Simulation summary

* fluorite CdF2 (space group Fm-3m), +0.75% biaxial strain in the (001) plane: HSE06 calculated direct gap E$_{g}$,dir 5.746 eV; vs observed: unstrained CdF2 (Fm-3m): smallest direct gap 8.4 eV